1. cubic cadmium(II) telluride, at 4.5 gigapascals: Stillinger-Weber (force field) average volume per atom 30 Å³ per atom; vs lab value: CdTe (F-43m) at ambient pressure: volume = 34.01 Å³/atom (diffraction)
2. iron monosilicide (Fm3̄m): MACE-MPA-0 (machine-learned potential) (remark: not the ground state) average volume per atom 13 Å³ per atom
3. LiICl₂ (R3̄m): r2SCAN+rVV10 average volume per atom 26 Å³ per atom
4. PbPd₂Ba₂ (Immm): DFT (r2SCAN) average volume per atom 29 Å³ per atom
5. AlTi₂B₆ (R3̄m): PET-OMAD-S (machine-learned potential) average volume per atom 8 Å³ per atom
6. Sc₃Li₃C₂Cl₄ (P3̄m1): DFT (r2SCAN) average volume per atom 15 Å³ per atom
7. Sn₂K₂O₃ (R3̄m): DFT (r2SCAN) average volume per atom 24 Å³ per atom
8. La₂MgO₄ (I4/mmm): DFT-PBE average volume per atom 14 Å³ per atom
9. NiLiF₃ (R3c): DFT (r2SCAN) average volume per atom 10 Å³ per atom
10. LaBaTlF₆ (I4mm): DFT-PBEsol average volume per atom 19 Å³ per atom
11. L12 Pt3In (Pm-3m): revPBE average volume per atom 17 Å³ per atom; vs lab value: volume = 15.86 Å³/atom (diffraction)
12. ZrSeS₂ (P2₁/m): r2SCAN+rVV10 average volume per atom 22 Å³ per atom
13. LiPt2Be (R-3m): DFT (r2SCAN) average volume per atom 12 Å³ per atom
14. hexagonal tungsten monocarbide (P6̄m2), -2.4% [0001] uniaxial strain: MACE-MPA-0 (machine-learned potential) average volume per atom 10 Å³ per atom; vs lab value: unstrained WC (P-6m2): volume = 10.32 Å³/atom (diffraction)
15. La₃Li₄Na (P4/mmm): DFT (r2SCAN) average volume per atom 29 Å³ per atom
16. Cu2S (P-1): DFT (r2SCAN) average volume per atom 16 Å³ per atom; vs lab value: Cu2S (P43212): volume = 15.02 Å³/atom (diffraction)
17. AlNaSi (P4/nmm): DFT-PBE average volume per atom 21 Å³ per atom; vs lab value: volume = 21.03 Å³/atom (diffraction)
18. (H₃O)I·H₂O (Pmc2₁): r2SCAN+rVV10 average volume per atom 12 Å³ per atom
19. MoTaTiB₆ (P6̄m2): DFT (r2SCAN) average volume per atom 9 Å³ per atom
20. K2Zn2AlAs3 (P3m1): DFT (r2SCAN) average volume per atom 25 Å³ per atom
21. Ta2Ir5Cu (P4/mmm): DFT-PBE average volume per atom 15 Å³ per atom
22. BN (F-43m), -1% biaxial strain in the (001) plane: RPBE average volume per atom 6 Å³ per atom; vs lab value: unstrained BN (F-43m): volume = 5.91 Å³/atom (diffraction)
23. rutile-type osmium(IV) oxide: PW91 average volume per atom 11 Å³ per atom; vs lab value: volume = 10.75 Å³/atom (diffraction)
24. Sr2NCl (R-3m): DFT (LDA) average volume per atom 22 Å³ per atom; vs lab value: volume = 22.81 Å³/atom (diffraction)
25. polonium(II) bromide (P2₁/c): r2SCAN+rVV10 average volume per atom 34 Å³ per atom
26. TaNb2C3 (P-3m1): DFT-PBE average volume per atom 11 Å³ per atom
27. Ni₂CoSc (P6₃/mmc): DFT (r2SCAN) average volume per atom 13 Å³ per atom
28. NiFeP (Pnma): DFT (r2SCAN) average volume per atom 11 Å³ per atom
29. HfNF (Fmmm): DFT (r2SCAN) average volume per atom 13 Å³ per atom
30. Ta₃Ti (Cmmm): DFT (r2SCAN) average volume per atom 18 Å³ per atom
31. C15 Al₂Sc: DFT-PBE average volume per atom 18 Å³ per atom
32. rock-salt silver(I) chloride, at 2 gigapascals: DFT-PBEsol average volume per atom 20 Å³ per atom; vs lab value: AgCl (Fm-3m) at ambient pressure: volume = 21.33 Å³/atom (diffraction)